DFT results

## Pb2SnF6 (C2/c)
r2SCAN meta-GGA results
volume per atom: 18 Å^3/atom

## CuBC4N4 (P-43m)
r2SCAN meta-GGA results
clamped-ion dielectric permittivity ε(∞): 3.12
wavenumber of the lowest optical phonon at the Γ point: 83 cm⁻¹
ω_max(Γ) with LO–TO splitting: 2315 cm⁻¹

## Ba2HgSn (Fm-3m)
r2SCAN meta-GGA results
formation energy: -0.8 eV per atom

## KSn2SbF2 (P-6m2), under an applied pressure of 2 GPa
DFT (PBE) results
density of states within about 0.2 eV of the Fermi energy: 0.123 states/eV per atom

## zincite (ZnO), uniaxially strained by -2% along [0001]
PBEsol+D3 results
volume per atom: 12 Å^3/atom
expt.: unstrained ZnO (P63mc): volume = 11.90 Å³/atom (293 K, diffraction)

## CsLuGaF7 (P4mm)
r2SCAN meta-GGA results
mass density: 4.73 g/cc
E_compound − E_competing phases: 112 meV per atom
E_coh: 4.86 eV per atom

## TiAl3-type TaGa3
DFT (PBEsol) results
density of states within about 0.2 eV of the Fermi energy: 0.194 states/eV per atom
intraband plasma frequency ω_p (E ∥ ab): 2.635 eV
c-axis Drude plasma frequency: 2.641 eV
direction-averaged ρλ: 37.60 10⁻¹⁶ Ω m²
ρ_0λ within the basal plane: 41.51 10⁻¹⁶ Ω m²
c-axis resistivity scaling figure of merit (ρ_0λ): 31.63 10⁻¹⁶ Ω m²

## Pd2B (I4_1/amd)
DFT (PBEsol) results
mass density: 9.87 g/cc
total density of states (TDOS) at E_F: 0.39 per eV per atom
expt.: Pd2B (orthorhombic, Pnnm): density = 9.93 g/cm³ (theoretical density)

## MgBe2N2 (P-3m1), under an applied pressure of 4.5 GPa
DFT (PBEsol) results
lowest zone-center optical phonon frequency (negative if imaginary): 341.1 cm⁻¹
isotropic average of the lattice thermal conductivity tensor at 300 K: 47.69 W/(m K)
lattice thermal conductivity perpendicular to the c axis at 300 K: 55.13 W/(m K)
c-axis phonon thermal conductivity κ_ph at T = 300 K: 32.83 W/(m K)
directionally averaged lattice thermal conductivity at 300 K without isotope scattering: 50.36 W/(m K)

## CsCd5Tl4 (P6mm)
r2SCAN meta-GGA results
formation energy: 0.0 eV per atom

## Li2Ba2AcN3 (P3m1)
rev-vdW-DF2 results
formation energy: -0.7 eV per atom

## TiP-type ZrAs, -1% equibiaxial strain in (0001)
r2SCAN meta-GGA results
volume per atom: 20 Å^3/atom
expt.: unstrained ZrAs (P63/mmc): volume = 20.16 Å³/atom (diffraction)